| Formula | Space group | Theory | Result | lab value |
|---|---|---|---|---|
| Ag₄CuCl₈ | C2/m | r2SCAN+U+rVV10 | energy above the convex hull 48 meV atom⁻¹; density of states at the Fermi level 0.41 per eV per atom; band-structure Sommerfeld coefficient γ_band 12.5 mJ/(mol K²); ρ_calc 4.43 g/cm^3 | - |
| TaNiRuCu | Pmmm | r2SCAN | energy above the convex hull 59 meV atom⁻¹; cohesion energy 5.92 eV per atom; density of states at the Fermi level 0.18 per eV per atom; band-structure Sommerfeld coefficient γ_band 1.72 mJ/(mol K²); ρ_calc 12.73 g/cm^3; formation energy with SOC -0.228 eV per atom | - |
| La₄UN₅ | I4 | r2SCAN | energy above the convex hull 15 meV atom⁻¹; cohesion energy 6.10 eV per atom; density of states at the Fermi level 0.37 per eV per atom; band-structure Sommerfeld coefficient γ_band 8.7 mJ/(mol K²); ρ_calc 8.19 g/cm^3; formation energy with SOC -1.600 eV per atom | - |
| La2CuAu4Ga3 | P-4m2 | r2SCAN | energy above the convex hull 27 meV atom⁻¹; cohesion energy 4.07 eV per atom; density of states at the Fermi level 0.44 per eV per atom; band-structure Sommerfeld coefficient γ_band 10.3 mJ/(mol K²); ρ_calc 10.8 g/cm^3; formation energy with SOC -0.699 eV per atom | - |
| LuNi₅ | P6/mmm | r2SCAN | energy above the convex hull 0.0 meV atom⁻¹; cohesion energy 4.90 eV per atom; density of states at the Fermi level 0.72 per eV per atom; band-structure Sommerfeld coefficient γ_band 10.20 mJ/(mol K²); ρ_calc 10.04 g/cm^3 | - |
| Hf3PtN | Cmcm | r2SCAN | energy above the convex hull 0.0 meV atom⁻¹; cohesion energy 7.28 eV per atom; density of states at the Fermi level 0.43 per eV per atom; band-structure Sommerfeld coefficient γ_band 5.00 mJ/(mol K²); ρ_calc 15 g/cm^3; formation energy with SOC -1.370 eV per atom | - |
| La9MgIn2 | P4/mmm | r2SCAN | energy above the convex hull 19 meV atom⁻¹; cohesion energy 3.76 eV per atom; density of states at the Fermi level 1.09 per eV per atom; band-structure Sommerfeld coefficient γ_band 30.8 mJ/(mol K²); ρ_calc 6.28 g/cm^3 | - |
| MnRh₆Al₅ | Cmmm | r2SCAN | energy above the convex hull 0.0 meV atom⁻¹; cohesion energy 5.56 eV per atom; density of states at the Fermi level 0.15 per eV per atom; band-structure Sommerfeld coefficient γ_band 4.3 mJ/(mol K²); ρ_calc 8.38 g/cm^3 | - |
| TiV5C3 | C2/m | r2SCAN | energy above the convex hull 66 meV atom⁻¹; cohesion energy 6.20 eV per atom; density of states at the Fermi level 0.56 per eV per atom; band-structure Sommerfeld coefficient γ_band 11.97 mJ/(mol K²); ρ_calc 5.51 g/cm^3 | - |
| Mg₃Ag₈ | C2/m | r2SCAN | energy above the convex hull 3 meV atom⁻¹; cohesion energy 2.69 eV per atom; density of states at the Fermi level 0.28 per eV per atom; band-structure Sommerfeld coefficient γ_band 7.3 mJ/(mol K²); ρ_calc 8.08 g/cm^3 | - |
| PtBi2 | Pbca | r2SCAN+rVV10 | energy above the convex hull 0.0 meV atom⁻¹; cohesion energy 4.01 eV per atom; density of states at the Fermi level 0.23 per eV per atom; band-structure Sommerfeld coefficient γ_band 1.62 mJ/(mol K²); ρ_calc 13.11 g/cm^3; formation energy with SOC -0.195 eV per atom | density = 13.34 g/cm³ (pararammelsbergite, 298 K); PtBi2 (Pa-3): Sommerfeld coefficient = 2.001 mJ/(mol K²) (by relaxation calorimetry, on a single crystal) |
| GdTl | P4/mmm | r2SCAN | energy above the convex hull 0.0 meV atom⁻¹; cohesion energy 3.53 eV per atom; density of states at the Fermi level 0.62 per eV per atom; band-structure Sommerfeld coefficient γ_band 2.90 mJ/(mol K²); ρ_calc 10.95 g/cm^3; formation energy with SOC -0.534 eV per atom | - |
| Ca₂RuRhGe₂ | P-4m2 | r2SCAN | energy above the convex hull 0.0 meV atom⁻¹; cohesion energy 4.67 eV per atom; density of states at the Fermi level 0.50 per eV per atom; band-structure Sommerfeld coefficient γ_band 7.02 mJ/(mol K²); ρ_calc 5.84 g/cm^3 | - |
| La₄Bi₂AsP | P2/m | r2SCAN+rVV10 | energy above the convex hull 33 meV atom⁻¹; cohesion energy 5.11 eV per atom; density of states at the Fermi level 0.09 per eV per atom; band-structure Sommerfeld coefficient γ_band 1.68 mJ/(mol K²); ρ_calc 6.96 g/cm^3; formation energy with SOC -1.535 eV per atom | - |
| Y2TiNbGe2 | P-4m2 | r2SCAN | energy above the convex hull 12 meV atom⁻¹; cohesion energy 5.29 eV per atom; density of states at the Fermi level 0.49 per eV per atom; band-structure Sommerfeld coefficient γ_band 6.90 mJ/(mol K²); ρ_calc 6.10 g/cm^3 | - |
| CrPd8Pt2 | C2/m | r2SCAN | energy above the convex hull 37 meV atom⁻¹; cohesion energy 4.41 eV per atom; density of states at the Fermi level 1.40 per eV per atom; band-structure Sommerfeld coefficient γ_band 36.3 mJ/(mol K²); ρ_calc 13.12 g/cm^3; formation energy with SOC -0.078 eV per atom | - |